Simulation summary

Within HSE06, AsCl2F6 (#12) is found to have a theoretical band gap of 1.59 eV.

Rb2Na2GeS4 (C2/c) was studied in HSE06, where its theoretical band gap equals 3.53 eV.

Within MS1, Ba2P2Zn (#72) is found to have a theoretical band gap of 1.07 eV.

Within HSE06, N8Ti7V (#225) is found to have a theoretical band gap of 0.00 eV.

Within HSE06, CaBiInCl6 (P-31c) is found to have a theoretical band gap of 3.70 eV.

MnRh2Sn (#139) was studied in HSE06, where its theoretical band gap equals 0.00 eV.

AlGa3N3P (#46) was studied in HSE06, where its theoretical band gap equals 0.21 eV.

Within r2SCAN, InMg6Zn (#123) is found to have a theoretical band gap of 0.00 eV.

Mo2O8PmRb (#164) was studied in HSE06 (remark: 4f levels left out), where its theoretical band gap equals 5.55 eV.

LaRbSe2 (#194) was studied in HSE06, where its theoretical band gap equals 3.05 eV.

Within HSE06, a random solid solution of Sc1.5In0.5Ge2O7 (#12) is found to have a theoretical band gap of 5.31 eV.

Within PBEsol, cubic iron germanide is found to have a theoretical band gap of 0.00 eV. Measurements on it find a band gap of 0 eV (a metal, no gap).

a (010)-oriented Al3CoTi4 surface (#8) (4.5 Å film) was studied in PBEsol+DMFT, where its theoretical band gap equals 0.00 eV.

Within r2SCAN, Ti2NiBe (Pmmn) is found to have a theoretical band gap of 0.00 eV.

Ac2O(CN2)2 (C2/c) was studied in r2SCAN, where its theoretical band gap equals 4.07 eV.

YMg4Ag (Pmma) was studied in r2SCAN, where its theoretical band gap equals 0.00 eV.